Crystal & Symmetry & System & experimental value & Method & Remark & Result \\
\hline
Bi$_2$MnGaO$_6$ (bismuth manganese gallium oxide) & P1 & - & - & HSE06 & - & ion-clamped dielectric constant 5.64; refractive index 2.38; birefringence Δn 0.183; reflectivity below the band gap 0.166; clamped-ion polarisability 18.0 Å³ per formula unit \\
La3Ni2Al3 & Cmcm & - & - & r²SCAN & metallic, and in good metals electrons carry most of the heat & K/G 3.89; P-wave velocity V$_P$ 3.56 km/s; transverse acoustic velocity 1.56 km/s; mean sound velocity v$_m$ 1.76 km/s; θ$_D$ 185 K; κ$_L$,min 0.46 W m-1 K-1 \\
Ta5Nb & Cmmm & - & - & r²SCAN & - & elastic tensor component C$_{44}$ 62.0 GPa; elastic tensor component C$_{55}$ 63.9 GPa; elastic tensor component C$_{66}$ 58.1 GPa \\
Cs2BaAs2O6 & C2/m & - & - & r²SCAN & - & m$_e$* at 9° from the ab-plane normal 0.71 m₀; conduction-band effective mass along b 0.96 m₀; effective mass m$_n$* for electrons 9° away from the a axis 1.2 m₀ \\
Co6PtNi & C2/m & +2.4% uniaxial strain along [100], other dimensions held & - & PBEsol & - & average DOS within approximately ±0.2 eV of the Fermi level 1.099 states/eV per atom; spin polarization P close to the Fermi level -71.10 %; largest local magnetic moment (spin contribution) 1.762 μ_B; strain energy 7.506 meV atom⁻¹; uniaxial stress (tension positive) 8.579 GPa \\
CsRbSe$_2$ (cesium rubidium selenide) & P$\bar{6}$2m & - & - & r2SCAN+rVV10 & - & CBM effective mass 0.49 m₀ \\
Au(111)/Ba$_4$Ta$_2$O$_9$(0001) & - & - & - & r2SCAN+rVV10 & this method failed a lab check: work of separation & W$_{sep}$ 0.342 J m-2 \\
C40 WSi$_2$ & - & - & - & r²SCAN & - & average linear coefficient of thermal expansion (CTE) at 1000 K 8.2 ppm/°C; average linear coefficient of thermal expansion (CTE) at 1300 K 8.3 ppm/°C \\
Cu$_2$Mo$_2$O$_5$ (copper molybdenum oxide) & P$\bar{1}$ & - & - & r²SCAN & - & cell volume per atom 11.5 Å3/atom \\
Cd3ZnTe4 & P-43m & V on Zn's site & - & HSE06 & - & (0/+) CTL above the VBM 0.63 eV; donor ionization energy (0/+) 1.08 eV \\
Pt(110)/ML phosphorene junction & - & - & - & r2SCAN+rVV10 & the sheet didn't stay whole & unrelaxed W$_{sep}$ 3.851 J m-2; out-of-plane spacing between the 2D layer and the electrode 1.833 angstrom; work function Φ of the contact 5.406 eV; ΔE$_{vac}$ on adding the sheet -0.765 eV \\
HfZr$_2$Ru$_3$ intermetallic & P$\bar{3}$m1 & - & - & r²SCAN & - & rigidity modulus 95.1 GPa; Young's modulus of elasticity 246 GPa; negative ratio of transverse to axial strain 0.29; calculated density 10.7 g/cm3; hydrostatic bulk modulus 198 GPa; elastic anisotropy (universal index) 0.43 \\
SiO$_2$ & C2/m & - & SiO2 (P3221): volume 12.56 Å³/atom (298 K, diffraction) & MACE-MPA-0 (machine-learned potential) & - & cell volume per atom 8.5 Å3/atom \\
MgFeAlSbTe$_3$ & Pc & - & - & r²SCAN & - & magnetic moment 0.00 μB/atom \\
Bi(SeO3)Cl & P212121 & at 300 K & - & r²SCAN & - & κ$_L$,a 0.67 W m-1 K-1; lattice thermal conductivity κ$_l$ in the b direction 1.3 W m-1 K-1; κ$_{lat}$ (c axis) 1.1 W m-1 K-1 \\
ZrNiCuAl intermetallic & F$\bar{4}$3m & - & - & r²SCAN & - & wavelength of the reflectance dip 530 nm; reflectance at the dip 39 % \\